DFT results

Calculations on RbMn2Cl6 (P4/mmm) with r2SCAN+U+rVV10 yield a density of 2.90 g/cm³, an energy above competing phases of 77 meV/atom and a states at Fermi level of 0.15 per eV per atom.

Calculations on Mg₃SiS₄Br₂ (Pnma) with r²SCAN yield a density of 2.96 g/cm³, an energy above competing phases of 18 meV/atom and a cohesive energy of 3.85 eV/atom.

Calculations on BeNi₃FeSi₃ (R3) with PBE yield a density of 6.30 g/cm³, a cohesive energy of 5.11 eV/atom and a states at Fermi level of 0.18 per eV per atom.

With r2SCAN+rVV10, we obtain for potassium tetrafluoropalladate(II) (C2/m) a density of 3.72 g/cm³, an energy above competing phases of -27 meV/atom and a cohesive energy of 3.81 eV/atom.

Calculations on HgAs₂O₆ (P3̄1m) with r²SCAN yield a density of 7.15 g/cm³ and an energy above competing phases of -64 meV/atom.

With r²SCAN, we obtain for NaZnP (P4/nmm) a density of 3.56 g/cm³, an energy above competing phases of 21 meV/atom and a cohesive energy of 2.51 eV/atom.

With r2SCAN+U, we obtain for ferric oxide (Cmc2₁) a density of 3.33 g/cm³ and an energy above competing phases of 144 meV/atom. In experiments on Fe2O3 (hexagonal, R-3c), the density is 5.24 g/cm³.

With r2SCAN+U, we obtain for Ti₃Fe₅O₁₂ (P1) a density of 4.85 g/cm³ and an energy above competing phases of 27 meV/atom.

With r2SCAN+rVV10, we obtain for Cu2ZnO3 (F222) a density of 6.06 g/cm³.

With PBE, we obtain for Ru₂MgSi₂ (I4/mmm) a density of 5.89 g/cm³, an energy above competing phases of 2 meV/atom, a cohesive energy of 5.33 eV/atom and a states at Fermi level of 0.22 per eV per atom.

With r²SCAN, we obtain for La2Pt3Ge5 (Cmc21) a density of 10.39 g/cm³, an energy above competing phases of 112 meV/atom, a cohesive energy of 5.25 eV/atom and a states at Fermi level of 0.28 per eV per atom.

Calculations on AuNaS (Fddd) with r²SCAN yield a density of 6.14 g/cm³, an energy above competing phases of -16 meV/atom and a cohesive energy of 3.27 eV/atom.

With r²SCAN, we obtain for InNi₂Sc₂ (P4/mbm) a density of 6.34 g/cm³, an energy above competing phases of 14 meV/atom, a cohesive energy of 4.48 eV/atom and a states at Fermi level of 0.52 per eV per atom.

With r²SCAN, we obtain for PtAg (P63/mmc) a density of 15.68 g/cm³, an energy above competing phases of 7 meV/atom, a cohesive energy of 4.35 eV/atom and a states at Fermi level of 0.39 per eV per atom.

Calculations on CsLiMoO4 (F-43m) with r²SCAN yield a density of 3.34 g/cm³, an energy above competing phases of 7 meV/atom and a cohesive energy of 5.07 eV/atom.

Calculations on PdAgKF₆ (P312) with r²SCAN yield a density of 3.91 g/cm³, an energy above competing phases of 38 meV/atom and a cohesive energy of 3.30 eV/atom.

Calculations on Be₄Ir₃Os (Cmmm) with PBE yield a density of 15.17 g/cm³, an energy above competing phases of 53 meV/atom, a cohesive energy of 6.08 eV/atom and a states at Fermi level of 0.58 per eV per atom.

With r2SCAN+rVV10, we obtain for lithium gallium hydride (I4̄2m) a density of 2.19 g/cm³ and a cohesive energy of 2.46 eV/atom.

Calculations on AcMn₂NaO₆ (Fm3̄m) with r²SCAN yield a density of 6.95 g/cm³ and a cohesive energy of 5.27 eV/atom.

Calculations on β-copper(I) iodide (P3̄m1) with r2SCAN+D4 yield a density of 5.96 g/cm³ and an energy above competing phases of 18 meV/atom. Measurements on CuI (F-43m) find a density of 5.63 g/cm³ (298 K).

With r2SCAN+U, we obtain for NaNiRuO4 (Pm) a density of 4.90 g/cm³, an energy above competing phases of 56 meV/atom and a states at Fermi level of 0.10 per eV per atom.

With r2SCAN+rVV10, we obtain for SnBaOI₂ (C2/m) a density of 5.34 g/cm³, an energy above competing phases of 88 meV/atom and a cohesive energy of 4.04 eV/atom.

Calculations on CaRbAs (P4/nmm) with r²SCAN yield a density of 3.17 g/cm³.

With r2SCAN+rVV10, we obtain for BiLi₂Cs (Fm3̄m) a density of 5.05 g/cm³, an energy above competing phases of 213 meV/atom and a cohesive energy of 2.05 eV/atom.

Calculations on Sn₂Ti₆B (P6̄2m) with r²SCAN yield a density of 5.88 g/cm³, a cohesive energy of 4.97 eV/atom and a states at Fermi level of 0.585 per eV per atom.

With r2SCAN+rVV10, we obtain for LiMgPtSb (F-43m) a density of 8.43 g/cm³, a cohesive energy of 3.54 eV/atom and a states at Fermi level of 0.299 per eV per atom.

With r2SCAN+rVV10, we obtain for LuSCl (P4₂/mmc) a density of 5.12 g/cm³, an energy above competing phases of 19 meV/atom and a cohesive energy of 5.45 eV/atom.

With PBEsol, we obtain for MgSiN2 (R-3m) a density of 3.959 g/cm³, a mean distance to the nearest neighbour of 1.985 Å, a lattice constant a of 2.831 Å, a lattice constant c of 14.57 Å and a mean distance from the Si site to its 6 nearest neighbours of 1.928 Å. Experiment gives it a = 2.838, c = 14.558 Å (powder). Experiment gives MgSiN2 (Pna21) a density of 3.12 g/cm³ (X-ray density, X-ray powder diffraction).

Calculations on Li2ZnGe3 (P3m1) with r²SCAN yield a density of 4.84 g/cm³, an energy above competing phases of 38 meV/atom, a cohesive energy of 2.93 eV/atom and a states at Fermi level of 0.16 per eV per atom.

With r²SCAN, we obtain for Pt₅MgSi (P4/mmm) a density of 15.86 g/cm³, an energy above competing phases of 11 meV/atom, a cohesive energy of 5.66 eV/atom and a states at Fermi level of 0.59 per eV per atom.

Calculations on NbSeBr₃ (P2/c) with r2SCAN+D4 yield a density of 4.70 g/cm³ and an energy above competing phases of -4 meV/atom.

With r²SCAN, we obtain for LuSbO₄ (I4₁/a) a density of 8.26 g/cm³, an energy above competing phases of 60 meV/atom and a cohesive energy of 5.58 eV/atom.